Compound  Symmetry  Case  Functional  Remark  Result  observed
GaAs (110)/InGaAs2 (112) [zincblende (110)] heterostructure, coincidence cell 2  -  -  HSE  not checked against measurements  valence-band offset (GaAs minus InGaAs2) -0.13 eV; conduction-band offset (GaAs minus InGaAs2) 0.62 eV  -
FeNb2B2  P4/mbm  -  r²SCAN  -  volume per atom 11 Å³ per atom  -
Au2PdLiO4  C2/m  -  r²SCAN  -  plasma frequency 3.26 eV; Fermi velocity vF (rms) 3.40 ×10⁵ m/s; resistivity–mean free path product (ρλ) 19.1 ×10⁻¹⁶ Ω m²; minimum plasma frequency 1.34 eV; ωp,max 4.06 eV; ρ × λ (best axis) 13.0 ×10⁻¹⁶ Ω m²  -
InHg2AgS4  Cm  conduction-band electrons  HSE06 with spin–orbit coupling  -  Seebeck coefficient S at T = 600 K and doping concentration 1e+18 cm⁻³ -307 μV K⁻¹; Seebeck coefficient S at T = 600 K and doping concentration 1e+19 cm⁻³ -135 μV K⁻¹; Seebeck coefficient S at T = 600 K and doping concentration 1e+20 cm⁻³ -45 μV K⁻¹  -
SnMnPd2  Fm-3m  -  GGA-PBE  -  Mn spin magnetic moment ms 3.96 μB  ordered moment = 4.23 μB (for Mn, magnetic and neutron diffraction study)
In5Cu2Hf4  P2/m  -  r²SCAN  -  magnetic moment per atom 0.1 μB/atom  -
(0001)-oriented D019 Co3Mo surface  -  terminated by Co3Mo over Co3Mo  r²SCAN  -  specific surface energy 2.7 J/m2  -
Cs2PtS2  Immm  -  GGA-PBEsol  -  volume per atom 28 Å³ per atom  -
Mg3Ni2CuIn3  P-62m  -  r²SCAN  -  Ni NQCC (absolute value) 5.72 MHz; maximum nickel nuclear quadrupole resonance (NQR) frequency 2.86 MHz; principal EFG component Vzz at the Cu site 1.98 ×10²¹ V/m²; electric field gradient asymmetry η at the copper nucleus 0.00; Cu NQCC (absolute value) 10.5 MHz; maximum copper nuclear quadrupole resonance (NQR) frequency 5.26 MHz  -
ordered Cd0.875Zn0.125Te  F-43m  -  r²SCAN+rVV10  -  distance to the convex hull 7 meV/atom; cohesion energy 2.45 eV atom⁻¹; crystal density 5.76 g/cm3; E_form (SOC) -0.504 eV atom⁻¹  -
HfZrCu2Ge4  P4mm  -  r²SCAN  metallic, and in good metals electrons carry most of the heat  bulk modulus divided by modulus of rigidity 1.64; longitudinal sound velocity 5.17 km/s; transverse speed of sound 3.00 km/s; Debye velocity 3.33 km/s; Debye temperature 390 K; glass limit of κ_lat 0.97 W/(m·K)  -
SnF4 (001)/AlInAs2 (001) [zincblende (100)] junction  -  -  r²SCAN+rVV10  -  interface separation energy 0.54 J/m2; shortest film–substrate distance 2.33 angstrom; interface dipole (ID) 2.24 eV  -
amorphous As19S73Te8  -  -  r²SCAN+rVV10  a learned potential made the glass; this method failed its lab check; its conductivities tend to be low  Allen–Feldman κ at 600 K 0.160 W/(m·K)  -
LiBr (100)/SrMoO4 (001) heterostructure  -  -  r²SCAN+rVV10 with HSE06 band edges  -  valence-band offset (LiBr minus SrMoO4) 1.60 eV; conduction-band offset (LiBr minus SrMoO4) 2.55 eV  -
Zn7Nb6  R-3m  -  r²SCAN  -  ΔHf -0.2 eV atom⁻¹  -
CuSr2O2F2  I4/mmm  -  r²SCAN  -  lowest optical-branch frequency at the BZ center (negative for an imaginary mode) 125.1 cm^-1  -
Cd3NaKO4  Cm  -  r²SCAN with spin–orbit coupling  -  valence-band spin splitting 0.00 meV; linear spin-splitting coefficient for holes 0.08 eV Å; spin-orbit-induced spin splitting in the conduction band 0.00 meV  -
Au4CuSi  P4/mmm  -  r²SCAN  -  ρλ along the worst axis 10.8 ×10⁻¹⁶ Ω m²  -
HfSiO4 (101)/ScPdSb (110) junction  -  -  r²SCAN+rVV10  -  interface separation energy 1.39 J/m2; shortest film–substrate distance 2.11 angstrom; interface dipole (ID) -1.62 eV  -
TbPO4  P2_1/c  -  r²SCAN  -  nearest-neighbour P–O distance 1.53 angstrom; nearest-neighbour Tb–O distance 2.34 angstrom  -
GeSb6Te10  R-3m  -  HSE  -  calculated energy gap 0.5 eV  -
Sr2Ca3Ag2  C2/m  (100) surface, ending in half a plane of Ca over Ca and SrAg  r²SCAN  -  vacuum work function 2.8 eV  -
C10H10Li2O8S2  P21/c  -  r²SCAN+rVV10  -  calculated energy gap 3.1 eV  -
CoFe5  P2/m  -  r²SCAN  -  principal EFG component Vzz at the Co site 2.21 ×10²¹ V/m²; electric field gradient asymmetry η at the cobalt nucleus 0.13; Co NQCC (absolute value) 22.5 MHz; maximum cobalt nuclear quadrupole resonance (NQR) frequency 4.81 MHz  -
Co4ZrSc5  P4/mmm  -  r²SCAN  -  occupation n_3d per Sc atom 2.0; occupied Sc 3d band centre relative to EF -1.55 eV; occupation n_4d per Zr atom 3.3; occupied Zr 4d band centre relative to EF -0.98 eV; occupation n_3d per Co atom 7.9; occupied Co 3d band centre relative to EF -1.64 eV  -
ZrAc2Rb2S6  C2/m  -  HSE  -  calculated minimum vertical gap between the valence and conduction bands 3.26 eV; calculated E_gap with SO coupling 3.22 eV; calculated smallest direct gap including spin–orbit coupling (SOC) 3.25 eV  -
SrPd3Bi2  C2/m  -  r²SCAN  -  spectral width of the hyperbolic regime 0.00 eV; average imaginary part of the interband relative permittivity (800–2500 nm) 29  -
LiTiO5As  Pnma  -  r²SCAN  -  Ti NQCC (absolute value) 26.2 MHz; maximum titanium nuclear quadrupole resonance (NQR) frequency 5.62 MHz; principal EFG component Vzz at the As site 1.17 ×10²¹ V/m²; electric field gradient asymmetry η at the arsenic nucleus 0.71; As NQCC (absolute value) 8.83 MHz; maximum arsenic nuclear quadrupole resonance (NQR) frequency 4.78 MHz  -
Pd6FeTa  P4/mmm  -  r²SCAN  -  magnetic moment per atom 0.0 μB/atom  -
GaScO3  C2/m  -  HSE  -  calculated minimum vertical gap between the valence and conduction bands 5.33 eV; calculated E_gap with SO coupling 5.33 eV  -
V2AlC MAX phase  P63/mmc  -  optB88-vdW  -  compressional wave velocity vp 8.40 km/s; shear wave velocity 5.15 km/s; Debye temperature 738 K  longitudinal speed of sound = 7.989 km/s (polycrystal, ultrasonic speeds of sound), transverse speed of sound = 4.913 km/s (polycrystal, ultrasonic speeds of sound), Debye temperature = 658 K (polycrystal, calorimetric, low-temperature heat capacity)
CrTl2K2Cl6  C2/m  -  r²SCAN+U+rVV10 shifted to the HSE06 gap  -  long-wavelength refractive index 1.75; ε∞ 3.08; refractive index at 589 nm 1.79; long-wavelength Δn 0.038; optical anisotropy Δn (589 nm) 0.044; reciprocal dispersive power 31  -